[DFT (r2SCAN)] ordered Cd0.8Hg0.2S [No. 160]: lowest optical phonon at the zone centre (negative if imaginary) = 21.68 cm⁻¹, mean lattice thermal conductivity at 300 K = 2.893 W/(m K), lattice thermal conductivity across the c axis at 300 K = 3.589 W/(m K), mean lattice thermal conductivity at 300 K with a single isotope of each element = 2.970 W/(m K)
[DFT (r2SCAN)] c-BN, [110], [001] shear strain component = +1.5%: lowest optical phonon at the zone centre (negative if imaginary) = 1021 cm⁻¹
[MACE-MPA-0 (machine-learned potential)] In2Au3As5 [No. 160], with the lattice vectors of In2Au3Sb5: lowest optical phonon at the zone centre (negative if imaginary) = 21.36 cm⁻¹
[PET-OMat-S (machine-learned potential)] Ti3SnO8 [No. 215], with the lattice vectors of Zr3SnO8: lowest optical phonon at the zone centre (negative if imaginary) = -213.3 cm⁻¹
[PET-OMAD-S (machine-learned potential)] Sn4PbSe5 [No. 87]: lowest optical phonon at the zone centre (negative if imaginary) = 10.18 cm⁻¹
[DFT (PBEsol)] BaPt4Cd [No. 216], biaxially strained by +1% in the (001) plane: lowest optical phonon at the zone centre (negative if imaginary) = 60.12 cm⁻¹
[hybrid DFT (HSE06)] Co3Si [No. 194], -1.2% [0001] uniaxial strain: lowest optical phonon at the zone centre (negative if imaginary) = -37.01 cm⁻¹
[DFT-LDA] ordered MgSe0.5Te0.5 [No. 123]: lowest optical phonon at the zone centre (negative if imaginary) = 44.14 cm⁻¹
[r2SCAN+D3(BJ)-ATM] CdSiF6 [No. 148]: lowest optical phonon at the zone centre (negative if imaginary) = 129.3 cm⁻¹, mean electronic relative permittivity = 2.134, long-wavelength refractive index (mean over directions) = 1.461, birefringence (extraordinary less ordinary index) = 0.009
[DFT (r2SCAN)] CsNa2RhCl6 [No. 148], P = 8 GPa: lowest optical phonon at the zone centre (negative if imaginary) = 59.99 cm⁻¹, mean electronic relative permittivity = 3.429, long-wavelength refractive index (mean over directions) = 1.852, birefringence (extraordinary less ordinary index) = -0.064
[DFT (r2SCAN)] Sn5SSe2Te2 [No. 160]: lowest optical phonon at the zone centre (negative if imaginary) = 25.90 cm⁻¹
[DFT (PBEsol)] In4HfO8 [No. 12]: lowest optical phonon at the zone centre (negative if imaginary) = 59.66 cm⁻¹, mean electronic relative permittivity = 4.477, long-wavelength refractive index (mean over directions) = 2.116
[DFT (r2SCAN)] MnFeZn2 [No. 225]: lowest optical phonon at the zone centre (negative if imaginary) = 175.2 cm⁻¹
[DFT (PBEsol)] SrScSb [No. 129]: lowest optical phonon at the zone centre (negative if imaginary) = 73.41 cm⁻¹
[hybrid DFT (HSE06)] Zr4PdLi [No. 123]: lowest optical phonon at the zone centre (negative if imaginary) = 68.93 cm⁻¹
[MACE-MPA-0 (machine-learned potential)] Ca2IrH5 [No. 107]: lowest optical phonon at the zone centre (negative if imaginary) = 133.9 cm⁻¹
[rVV10] HRhS2 [No. 31], biaxially strained by +2% in the (010) plane: lowest optical phonon at the zone centre (negative if imaginary) = 94.03 cm⁻¹
[DFT (PBEsol)] InCu2Sn4 [No. 166], with the lattice vectors of AgCu2Sn4: lowest optical phonon at the zone centre (negative if imaginary) = 61.87 cm⁻¹
[GFN1-xTB (tight binding)] ordered Sn0.25Si0.75 [No. 44], +0.8% [001] uniaxial strain: lowest optical phonon at the zone centre (negative if imaginary) = 36.47 cm⁻¹
[PBEsol0] ThOsH6 [No. 166], P = 6 GPa: lowest optical phonon at the zone centre (negative if imaginary) = 82.82 cm⁻¹
[DFT (r2SCAN)] SrRh2As2 [No. 154], with the lattice vectors of SrRh2P2: lowest optical phonon at the zone centre (negative if imaginary) = 87.02 cm⁻¹
[DFT (r2SCAN)] Cu2HgGeS2Te2 [C2]: lowest optical phonon at the zone centre (negative if imaginary) = 38.79 cm⁻¹
[DFT (r2SCAN)] CaY2InS [No. 123]: lowest optical phonon at the zone centre (negative if imaginary) = 46.87 cm⁻¹
[MACE-MPA-0 (machine-learned potential)] Ti3Ru2Ga [No. 123], with the lattice vectors of Ti3Fe2Ga: lowest optical phonon at the zone centre (negative if imaginary) = 112.9 cm⁻¹
[DFT (r2SCAN)] HfTi2SiC4 [No. 156], biaxially strained by -0.8% in the (0001) plane: lowest optical phonon at the zone centre (negative if imaginary) = 70.85 cm⁻¹
[DFT (r2SCAN)] GaAlN2 [Pmn21]: lowest optical phonon at the zone centre (negative if imaginary) = 163.8 cm⁻¹, mean lattice thermal conductivity at 300 K = 138.2 W/(m K), mean lattice thermal conductivity at 300 K with a single isotope of each element = 146.7 W/(m K)
[PET-OMat-S (machine-learned potential)] half-Heusler TiPtGe [No. 216]: lowest optical phonon at the zone centre (negative if imaginary) = 189.6 cm⁻¹
[DFT (r2SCAN)] NaInSe2 [I-42d], on the lattice of NaGaSe2: lowest optical phonon at the zone centre (negative if imaginary) = 41.87 cm⁻¹, mean electronic relative permittivity = 5.046, long-wavelength refractive index (mean over directions) = 2.246
[DFT (r2SCAN)] AgCuHgGeSe4 [No. 82]: lowest optical phonon at the zone centre (negative if imaginary) = 24.28 cm⁻¹, mean lattice thermal conductivity at 300 K = 0.781 W/(m K), lattice thermal conductivity along the c axis at 300 K = 0.696 W/(m K), mean lattice thermal conductivity at 300 K with a single isotope of each element = 0.786 W/(m K)
[DFT (PBEsol)] WCu4Al3 [No. 123]: lowest optical phonon at the zone centre (negative if imaginary) = 78.17 cm⁻¹, resistivity from phonons at 300 K (in the basal plane) = 15.11 μΩ cm, resistivity from phonons at 300 K (along c) = 22.59 μΩ cm, electron-phonon coupling constant λ = 0.404, electrons' mean free path at 300 K = 12.82 nm
[DFT (PBEsol)] MgSiO3 post-perovskite [No. 63], +2% [010] uniaxial strain, lateral dimensions fixed: lowest optical phonon at the zone centre (negative if imaginary) = 184.9 cm⁻¹, mean electronic relative permittivity = 3.443, long-wavelength refractive index (mean over directions) = 1.855; vs observed: unstrained MgSiO3 (Pbca): electronic permittivity 2.66 (along c, 60 K, polarised infrared reflectance); unstrained MgSiO3 (clinoenstatite): refractive index 1.654 (at 589 nm, single listed index)
[HSE06+D3] ZnAsS3 [No. 12], (001) biaxial strain, ε∥ = +1.5%, ε⊥ = 0: lowest optical phonon at the zone centre (negative if imaginary) = 51.64 cm⁻¹